First-principles data

## CoTe2 (cobalt ditelluride) [P63mc]
HSE06 results
calculated Eg (with SOC): 0.00 eV
measured: CoTe2 (Pnnm): band gap = 0 eV (a metal, no gap)

## Ti5Nb2 [C2/c]
r2SCAN results
ρλ product along the least favorable axis: 19.2 ×10⁻¹⁶ Ω m²

## LiMg4V3O12 [I-42d]
r2SCAN shifted to the HSE06 gap results
long-wavelength limit of the optical refractive index n∞: 1.96
ion-clamped dielectric constant: 3.84
real part of the complex refractive index at 589 nm: 2.01
long-wavelength Δn: 0.070
Δn at 589 nm: 0.077
Abbe number Vd: 27

## Ga13C2 [R-3m]
BEEF-vdW results
density of states N(E) averaged over approximately EF ± 0.4 eV: 0.307 states/eV per atom

## CsNa3Li12Ge4O16 [I4/m]
r2SCAN results
ion-clamped dielectric constant: 2.79
ionic permittivity: 7.59
RI: 1.67
Δn: 0.001
sub-gap reflectivity R: 0.063
electronic polarizability: 35.8 Å³ per formula unit

## Ga(010) on Ta2O5(100) (B-type pentoxide structure)
r2SCAN+rVV10 results
separation between the metal and substrate slabs: 1.81 Å

## CrP2 (chromium diphosphide) [C2/m]
r2SCAN with spin–orbit coupling results
remark: The undoped crystal's own electrons and holes change the coefficient by 10 μV/K or more up to 10²¹ per cm³ at 300 K, up to 10²¹ at 600 K and up to 10²¹ at 900 K, and the second set's often at heavier doping and lower temperature too. Those values hang on the overlap, and on giving electrons and holes the same relaxation time. r2SCAN can close a real gap. HSE06 gives these bands no gap
Seebeck coeff. (intrinsic, 3rd most conductive direction, 300 K): 15 uV/K
Seebeck coeff. (intrinsic, 3rd most conductive direction, 600 K): 23 uV/K
Seebeck coeff. (intrinsic, 3rd most conductive direction, 900 K): 17 uV/K

## Ba2Pd6AgB [R-3m]
r2SCAN results
unscreened Drude plasma energy: 2.64 eV
lowest bare plasma energy over all polarisations: 2.48 eV
solar energy absorption of an opaque layer: 47 %
luminous transmittance of a 10 nm thick film: 26 %
width of the hyperbolic region: 0.00 eV
mean interband ε″ (800–2500 nm): 27